First-principles data

Mn$_{4}$Sc$_{4}$Si$_{7}$ (I4/mmm)
functional: r2SCAN
density: 4.41 g/cm³
energy above competing phases: 16 meV/atom
cohesive energy: 4.73 eV/atom
states at Fermi level: 0.36 per eV per atom
lab value: density 4.44 g/cm³ (Zr4Co4Ge7 type, X-ray density, X-ray diffraction)

Cs2Sn(PO4)2 (P-3)
functional: r2SCAN
formation energy: -2.34 eV per atom

MgO$_{3}$Sn (Pnma)
functional: r2SCAN
lowest optical phonon at the zone centre (negative if imaginary): -146.7 cm⁻¹
mean electronic relative permittivity: 3.792
long-wavelength refractive index (mean over directions): 1.947

CuLaS$_{2}$ (P2$_{1}$/c), negative charge carriers (e⁻)
functional: HSE06 + SOC
Seebeck coefficient at 600 K (doping 1e+18 per cm³): -554 μV/K
Seebeck coefficient at 600 K (doping 1e+19 per cm³): -359 μV/K
Seebeck coefficient at 600 K (doping 1e+20 per cm³): -190 μV/K
Seebeck coefficient at 600 K (doping 1e+21 per cm³): -89 μV/K

InMg$_{8}$Pt$_{2}$ (C2/m)
functional: r2SCAN
field gradient Vzz (In): 3.66 ×10²¹ V/m²
field gradient's asymmetry (In): 0.46
quadrupole coupling size (In): 68.2 MHz
highest NQR line (In): 11.2 MHz

α-H$_{2}$Mg (P4$_{2}$/mnm)
functional: OFR2
lattice constant a: 4.461 Å
lattice constant c: 2.973 Å
lab value: a = 4.52, c = 3.025 Å (β, rutile type)

Ag$_{3}$NaSe$_{4}$Zr (P$\bar{4}$3m), (111) biaxial strain, ε = -2%
functional: r2SCAN
volume: 27.6 Å³ per atom

CuKTe$_{2}$ (P2$_{1}$/c)
functional: HSE06
calculated least direct gap: 1.63 eV
calculated band gap with spin-orbit coupling: 1.27 eV

Br$_{3}$Cs$_{2}$I$_{3}$Mo (P3m1), 1/1 SL
functional: r2SCAN
density of states within about 0.4 eV of the Fermi level: 0.456 states/eV per atom
spin polarisation near the Fermi level: 82.91 %
largest spin moment on one atom: 1.882 μB

alpha-cristobalite O$_{2}$Si, (110) biaxial strain, ε = +2%
functional: HSE06+BSE
binding energy of the lowest direct exciton: 1.361 eV
refractive index at 589 nm with excitons: 1.532
lab value: unstrained O2Si (cristobalite, P41212): refractive index 1.48 (average index); unstrained O2Si (α-quartz, P3121): exciton binding energy 0.6 eV (single crystal, approximate, absorption edge minus first exciton peak)

BiPt$_{7}$Sb$_{2}$ (I4/mmm)
functional: r2SCAN
colour CIELAB (L*): 83
colour CIELAB (a*): -3
colour CIELAB (b*): 4
colour CIELAB (C*): 5

Al$_{2}$As$_{7}$In$_{5}$ (I$\bar{4}$m2), Cd-for-In substitution (site 3 of 3), on 1 of 10 sublattice sites
functional: r²SCAN+D3(BJ)
remark: doubtful: the moment doesn't fit the electron count, so bands are partly filled on this k-mesh
calculated widest gap near the Fermi level: 0.567 eV
calculated gap between filled and empty levels: 0.000 eV

Cs$_{2}$SeSn$_{2}$Te$_{2}$ (C2/m)
functional: r²SCAN+rVV10
nearest neighbours (Sn–Se): 2.69 Å
nearest neighbours (Sn–Te): 2.93 Å
nearest neighbours (Cs–Se): 3.63 Å

Ge$_{2}$HgMgTe$_{4}$ (P2/m)
functional: rVV10
remark: doubtful: it includes the strain energy of another functional's geometry
formation energy: -0.19 eV per atom

non-crystalline SnO$_{2}$-Al$_{2}$O$_{3}$-In$_{2}$O$_{3}$ (molar ratio 85.7:9.7:4.6)
functional: r²SCAN+rVV10
remark: a learned potential made the glass
Cahill-Pohl minimum thermal conductivity at 300 K: 1.0 W/(m K)
Cahill-Pohl minimum thermal conductivity at high temperature: 1.2 W/(m K)
longitudinal speed of sound: 5.49 km/s
transverse speed of sound: 2.87 km/s

BaCa$_{2}$H$_{14}$Ti$_{2}$ (I4/mmm)
functional: r2SCAN
mean phonon frequency (Ba): 88 cm-1
mean phonon frequency (Ca): 184 cm-1
mean phonon frequency (Ti): 300 cm-1
mean phonon frequency (H): 1029 cm-1

In$_{3}$Pd$_{2}$, film with its surfaces parallel to the (100) planes, thickness ≈ 11 Å, Sn substituted for the outermost In
functional: r2SCAN
remark: doubtful
density of states within about 0.2 eV of the Fermi level: 0.269 states/eV per atom

GaAl2P3 (P3m1), -1.6% uniaxial strain along [0001]
functional: GFN1-xTB (tight binding)
volume: 21.6 Å³ per atom

Cu$_{3}$MnSc$_{2}$ (P6$_{3}$/mmc)
functional: r2SCAN
net magnetic moment: 0.00 μB per atom

CeHf$_{3}$O$_{8}$ (P1)
functional: r2SCAN
electron density of states mass: 42 m_e
effective density of conduction states at 300 K: 6.9e+21 per cm³
distance to the next conduction band: 0.03 eV
hole mass: 2.7 m_e
hole density of states mass: 3.6 m_e
effective density of valence states at 300 K: 1.7e+20 per cm³

P63/mmc Cr2AlC(0001) on P4/mmm FePt(100)
functional: r²SCAN+rVV10
shortest distance across: 2.38 Å

Cu$_{2}$FePd$_{3}$ (P4/mmm)
functional: r²SCAN + SOC
spin magnetisation: 0.57 T

AgCNS (Pnnm)
functional: r2SCAN
lowest optical phonon at the zone centre (negative if imaginary): 10.64 cm⁻¹

C$_{4}$CsF$_{9}$O$_{3}$S (P2$_{1}$)
functional: r²SCAN+rVV10
formation energy: -1.66 eV per atom

LaCuO3 (R-3c)
functional: r²SCAN+U
volume: 11.5 Å³ per atom
lab value: volume 11.54 Å³/atom (diffraction)

SrTiO$_{3}$(100) with a Na$_{3}$OCl(100) overlayer
functional: r²SCAN+rVV10
work of separation: 1.86 J/m²
shortest distance across: 1.86 Å
interface dipole: -2.62 eV

β-O$_{5}$V$_{2}$ (P2$_{1}$/m)
functional: r²SCAN + SOC
undoped conductivity over relaxation time (best conducting, 900 K): 0.00050 ×10¹⁸ per Ω m s
undoped conductivity over relaxation time (second, 900 K): 0.00018 ×10¹⁸ per Ω m s
undoped conductivity over relaxation time (third, 900 K): 2e-05 ×10¹⁸ per Ω m s

O$_{8}$P$_{2}$RaSr$_{2}$ (R$\bar{3}$m)
functional: r2SCAN
formation energy: -3.10 eV per atom

lizardite-type Co$_{3}$H$_{4}$O$_{9}$Si$_{2}$ (P31m)
functional: HSE06
calculated least direct gap: 4.05 eV

AuPd$_{4}$Y (F$\bar{4}$3m)
functional: r2SCAN
interband ε2 (0.5 eV): 65
interband ε2 (0.75 eV): 33
interband ε2 (1 eV): 30
interband ε2 (1.25 eV): 39
interband ε2 (1.5 eV): 26
interband ε2 (2 eV): 22

CoBiS (Pmn21)
functional: PBEsol
bulk modulus: 118 GPa

rhombohedral LaAlO$_{3}$(11$\bar{2}$0) with an YbIn(110) overlayer
functional: r²SCAN+rVV10
shortest distance across: 2.36 Å
interface dipole: 0.79 eV